r²SCAN with HSE06 band edges predicts that a N-on-O substitution in rhombohedral Ba$_{3}$V$_{2}$O$_{8}$ (barium orthovanadate) in R$\bar{3}$m (direct coordinates 0 0 0.33, Wyckoff symbol 6c) (remark: further charges may be stable) has a (0/-) level relative to the valence band maximum of 2.34 eV and a (0/-) level's depth below the conduction band minimum of 3.04 eV.

In experiments on InKP2S7 (phase not stated), the density is 2.686 g/cm³ (single crystal, calculated from X-ray cell). DFT (r2SCAN) predicts that monoclinic InKP$_{2}$S$_{7}$ in C2 has an E$_{hull}$ of 0.0 meV atom⁻¹, an E$_{coh}$ per atom of 3.43 eV/atom and a volumetric mass density of 2.59 g cm⁻³.

r²SCAN with HSE06 band edges predicts that the Ta self-interstitial in tetragonal VTa$_{9}$O$_{25}$ in I$\bar{4}$ (at the allowed chemical potentials that minimize its formation energy) (remark: further charges may be stable) has an E$_{f}$(q = +5, E$_{F}$ = E$_{VBM}$) of -11.29 eV.

r²SCAN+rVV10 predicts that monoclinic In$_{2}$GeTe$_{6}$(10$\bar{1}$) in C2/c has a surface formation energy of 0.17 J/m2.

SOGGA predicts that cubic Ni$_{7}$Si in Fm$\bar{3}$m (ε_[111] = +1.2%, uniaxial) has an average volume per atom of 10.3 Å³/atom.

DFT-PBEsol predicts that tetragonal CuIr$_{5}$ in P4/mmm has a lowest Γ-point phonon frequency excluding acoustic modes (imaginary reported as negative) of 74.12 cm^-1, a phonon-induced electrical resistivity parallel to the basal plane at room temperature of 7.150 μΩ·cm, a c-axis electron-phonon resistivity at room temperature of 10.32 μΩ·cm, a λ$_{e}$-ph of 0.349 and a 300 K electron mean free path of 7.435 nm.

optB86b-vdW gives triclinic AuSeCl in P$\bar{1}$ an electron effective mass of 0.29 m_e.

r²SCAN+rVV10 predicts that Sr2AgAuBi2 in P3m1 has a mean Bader charge on strontium atoms of 1.43 e, a mean Bader charge on silver atoms of -0.42 e, a mean Bader charge on gold atoms of -0.89 e and a mean Bader charge on bismuth atoms of -0.78 e.

perturbation theory (r²SCAN) gives Mg5ZnO6 in C2/m an ε$_{∞}$ (AMSET input) of 3.2.

r²SCAN+U predicts that monoclinic Ta$_{3}$TiCu$_{2}$O$_{11}$ in Cc (temperature: 300) (remark: without scattering by spins) has a r2SCAN+U Boltzmann-transport lattice thermal conductivity κ$_{l}$ along the highest-κ direction at room temperature of 2.35 W/m·K, a r2SCAN+U BTE mean phonon thermal conductivity at room temperature neglecting phonon-isotope scattering of 2.19 W/m·K, a lattice thermal conductivity along the a axis at room temperature from the Boltzmann transport equation with r2SCAN+U of 1.88 W/m·K, a κ$_{lat}$,b (300 K, BTE, r²SCAN+U) of 2.35 W/m·K and a phonon thermal conductivity in the c direction at room temperature from the BTE with r2SCAN+U force constants of 2.25 W/m·K.

r²SCAN+rVV10 gives Ti$_{5}$Te$_{4}$(110)/VRh$_{3}$(110) a separation work of 2.38 J/m2, a shortest nearest-neighbour distance across the interface of 2.29 Å and a contact potential difference Φ(film) − Φ(substrate) of -0.523 eV.

DFT (r2SCAN) gives cubic Sr$_{4}$NaB$_{3}$N$_{6}$ in Im$\bar{3}$m a B quadrupolar asymmetry parameter η$_{Q}$ of 0.00, an absolute value of the nuclear quadrupole coupling constant of boron of 3.50 MHz, a highest-frequency B NQR line of 1.75 MHz, a V$_{zz}$ at the N nucleus of -1.13 ×10²¹ V/m², a N quadrupolar asymmetry parameter η$_{Q}$ of 0.00 and an absolute value of the nuclear quadrupole coupling constant of nitrogen of 0.557 MHz.

DFT (r2SCAN) gives Y8GeP3S4 in R-3m a spectral reflectance R(λ) at 450 nm of 26 %, a spectral reflectance R(λ) at 550 nm of 24 %, a spectral reflectance R(λ) at 633 nm of 23 % and a spectral reflectance R(λ) at 650 nm of 23 %.

r²SCAN and r²SCAN+rVV10 predicts that orthorhombic YO(NO$_{3}$) (yttrium oxynitrate) in Pcca has a static k value of 9.2.

DFT-PBEsol gives tetragonal Ti$_{2}$SrEuO$_{6}$ in I$\bar{4}$2m ((001) in-plane biaxial strain of +0.75%) an average DOS within approximately ±0.2 eV of the Fermi level of 1.084 states/eV per atom, a spin polarization near the Fermi level of 87.14 %, a maximum site-projected spin moment of 6.435 μ_B, a strain energy E$_{s}$ of 1.159 meV atom⁻¹ and a mean in-plane normal stress in the tension-positive convention of 2.403 GPa.

r²SCAN+U predicts that trigonal CoGeIrO$_{6}$ in P$\bar{3}$1c has an in-plane electron effective mass m*$_{ab}$ of 1.2 m_e and an electron effective mass along the c axis of 14 m_e.

In the lab, Al0.5Ga0.5N (alloy, P63mc) shows an electronic permittivity of 4.4 (film, in the basal plane, infrared ellipsometry). DFT (r2SCAN) predicts that CuAu-ordered GaAlN2 in P-4m2 has a position of the strongest Raman peak of 583 cm^-1, a percent area of the most intense Raman band of 44, a Raman efficiency of the strongest peak of 47 ×10⁻⁹ per cm per sr, a differential Raman cross section per unit volume summed over all lines of 100 ×10⁻⁹ per cm per sr and an orientationally averaged clamped-ion permittivity of 4.80.

r²SCAN+rVV10 with HSE06 band edges predicts that a Si-on-Ga substitution in rhombohedral GaCdSbS in R3m has a (+/0) level relative to the valence band maximum of 0.90 eV and a (+/0) level's depth below the conduction band minimum of 0.01 eV.

hybrid DFT (HSE06) gives C3H5N7O7 in Pc a calculated band gap of 3.63 eV.

DFT (r2SCAN) gives tetragonal AlLaCa$_{2}$O in P4/mmm a reflectance dip wavelength of 740 nm and a reflectivity at the bottom of the spectral dip of 44 %.

r²SCAN+rVV10 predicts that P63/mmc Mg(10-10) on Cmcm YGe3(001) has a separation work of 1.51 J/m2, a shortest nearest-neighbour distance across the interface of 2.57 Å and a contact potential difference Φ(film) − Φ(substrate) of -0.386 eV.

hybrid DFT (HSE06) gives a random alloy of LaY0.625In0.375O3 in Pnma a calculated band gap of 5.45 eV.

r²SCAN shifted to the HSE06 gap gives monoclinic SnZn$_{3}$Na$_{2}$P$_{4}$ in Cm a long-wavelength limit of the optical refractive index n$_{∞}$ of 2.96, an ε$_{∞}$ of 8.78, a refractive index at 589 nm of 3.29, a double refraction at long wavelengths of 0.258, an optical anisotropy Δn (589 nm) of 0.262 and a photon energy at which the direct absorption coefficient reaches 1 μm⁻¹ of 1.76 eV.

DFT (r2SCAN) gives MgHfZn2 in P63/mmc a volumetric mass density of 7.91 g cm⁻³, a formation energy with respect to competing phases of 125 meV atom⁻¹, an E$_{coh}$ per atom of 2.84 eV/atom and a DOS(E$_{F}$) of 0.31 per eV per atom.